{"formula": "EuAuSn", "sg": "Imm2", "xc": "r²SCAN", "magnetic moment [Bohr magnetons per atom]": 0.00}
{"formula": "B2CuO16S4", "sg": "P-1", "xc": "r2SCAN shifted to the HSE06 gap", "refractive index extrapolated to infinite wavelength": 1.57, "electronic dielectric constant": 2.47, "real part of the complex refractive index at 589 nm": 1.58, "long-wavelength birefringence": 0.034, "birefringence at 589 nm": 0.038, "Abbe number": 77}
{"formula": "Be2CdTe4Zn", "sg": "Pm", "xc": "GGA-PBEsol", "isotropic shear modulus μ (Hill approximation) [GPa]": 26.72, "isotropic Young's modulus in the Voigt–Reuss–Hill (VRH) scheme [GPa]": 68.35, "polycrystalline Poisson's ratio ν (Hill average)": 0.279, "polycrystalline longitudinal sound velocity [km/s]": 3.940, "transverse sound velocity v_t of the polycrystalline aggregate [km/s]": 2.182}
{"formula": "AsC3Nb2Ta2", "sg": "P63/mmc", "xc": "r²SCAN", "magnetic moment [Bohr magnetons per atom]": 0.00}
{"formula": "trigonal SrMg2Bi2 (0001)/monoclinic Ta2O5 (100)", "xc": "r2SCAN+rVV10", "work per unit area to separate the interface into two free surfaces [J/m2]": 0.76, "minimum distance across the interface d_min [Å]": 2.04}
{"formula": "CuAlTe2", "sg": "Pm", "case": "at 1 GPa", "xc": "HSE06+D3", "remark": "doubtful", "lowest optical phonon frequency at Γ (imaginary shown as negative) [cm^-1]": 33.19}
{"formula": "CuRu2Ti3", "sg": "P-3m1", "xc": "GGA-PBEsol", "enthalpy of formation [eV per atom]": -0.50}
{"formula": "glassy Se78Si22", "xc": "r2SCAN+rVV10", "remark": "a learned potential made the glass; this method failed its lab check; its conductivities tend to be low", "600 K thermal conductivity by the Allen-Feldman (AF) method [W m-1 K-1]": 0.140}
{"formula": "NO2", "sg": "P-1", "case": "pressure: 4 GPa", "experiment": "NO2 (P21/c) at ambient pressure: volume = 13.54 Å³/atom (228 K, diffraction)", "xc": "sX-LDA", "V/N [A^3/atom]": 9.8}
{"formula": "STe5Ti4", "sg": "C2/m", "xc": "r²SCAN", "unscreened plasma energy of the conduction electrons [eV]": 2.25, "minimum unscreened plasma energy over polarizations [eV]": 0.90, "energy of the lowest plasmon mode [eV]": 18.38, "opaque-surface solar absorptance α_sol [%]": 51, "VLT (10 nm film) [%]": 34, "hyperbolic spectral bandwidth Δ(ħω) [eV]": 0.05}
{"formula": "SrNi2V2O8·2H2O", "sg": "C2/m", "xc": "r2SCAN+U", "hole effective mass along b [m₀]": 1.9, "m_h* (2° from a*) [m₀]": 3.4, "hole effective mass at 2° from the c axis [m₀]": 9.1}
{"formula": "Pt2InTe3", "sg": "P-3m1", "xc": "r²SCAN", "elastic shear modulus [GPa]": 24, "Young's modulus [GPa]": 62}
{"formula": "Au3Pd12Zn", "sg": "P4/mmm", "xc": "r²SCAN", "magnetic moment [Bohr magnetons per atom]": 0.07}
{"formula": "P6/mmm VB2(10-11) on R-3 CaPdF6(01-12)", "xc": "r2SCAN+rVV10", "minimum distance across the interface d_min [Å]": 1.36, "interface dipole barrier [eV]": -2.01}
{"formula": "rhombohedral RbYS2 (10-14)/rhombohedral RbHoSe2 (10-14) stack", "xc": "r2SCAN+rVV10 with HSE06 band edges", "remark": "4f levels left out", "valence-band edge of RbYS2 above that of RbHoSe2 [eV]": -0.813, "conduction-band edge of RbYS2 above that of RbHoSe2 [eV]": -0.157}
{"formula": "Cu2O4Zn", "sg": "P2/c", "xc": "HSE", "calculated E_g (direct) [eV]": 2.19}